- cubic CaO₃Ti: BLYP length of lattice vector a 3.913 angstrom; vs experiment: a = 3.85 Å (cubic perovskite, pseudocubic)
- GeInTe₂ [R3̄m, No. 166]: DFT-r2SCAN length of lattice vector a 4.308 angstrom, lattice parameter c 21.16 angstrom, crystal density 6.484 g/cm^3, mean nearest-neighbour distance 3.025 angstrom
- CsLiMgS₂ [C2/m, No. 12], P on the S site (P_{S}) (5-fold site), sublattice concentration 1/12: DFT-r2SCAN length of lattice vector a 13.51 angstrom, unit cell dimension b 4.119 angstrom, lattice parameter c 10.49 angstrom, mean distance between the dopant and its 5 nearest neighbours 2.560 angstrom, relative change in mean atomic volume 0.936 %
- Fe₂MnNi₇Pd₂ [Pmm2, No. 25], (001) plane strained biaxially by +3%: DFT-PBEsol length of lattice vector a 3.689 angstrom, unit cell dimension b 3.703 angstrom, lattice parameter c 10.32 angstrom, crystal density 9.307 g/cm^3, mean nearest-neighbour distance 2.488 angstrom, shortest bond length from Pd to its first coordination sphere 2.542 angstrom
- perovskite LaO₃Y, (001) plane strained biaxially by +1.2%: DFT-r2SCAN length of lattice vector a 6.162 angstrom, unit cell dimension b 8.629 angstrom, lattice parameter c 5.823 angstrom, crystal density 5.917 g/cm^3, mean nearest-neighbour distance 2.283 angstrom, shortest bond length from Y to its first coordination sphere 2.244 angstrom; vs experiment: LaO3Y (Pnma): a = 6.086, b = 8.511, c = 5.89 Å (powder, diffraction, on the paper's own axes)
- Cd₂Ga₃Zn₃ [R32, No. 155], (0001) plane strained biaxially by +3%: DFT-r2SCAN length of lattice vector a 7.445 angstrom, lattice parameter c 8.927 angstrom, crystal density 7.327 g/cm^3, mean nearest-neighbour distance 2.679 angstrom, shortest bond length from Ga to its first coordination sphere 2.614 angstrom, longest Ga–neighbour distance in the first coordination sphere 3.230 angstrom
- Co₄Ga₂MgTa [P4/mmm, No. 123], uniaxial strain ε = +2.25% along [110]: DFT-r2SCAN length of lattice vector a 4.191 angstrom, lattice parameter c 5.731 angstrom, crystal density 9.578 g/cm^3, mean nearest-neighbour distance 2.534 angstrom, shortest bond length from Mg to its first coordination sphere 2.549 angstrom, longest Mg–neighbour distance in the first coordination sphere 2.549 angstrom
- wurtzite SZn: vdW-DF3-opt2 length of lattice vector a 3.811 angstrom, lattice parameter c 6.261 angstrom; vs experiment: a = 3.82, c = 6.26 Å (hexagonal)